Values from experiment

SiF4 (body-centred cubic, I-43m, Z = 2, X-ray powder diffraction) was studied experimentally, and its unit cell volume equals 158.3 Å³.

BH4C6SeN2F3 (P-1, 34 atoms per cell, 296 K, diffraction) was studied experimentally, and its unit cell volume equals 401.1 Å³.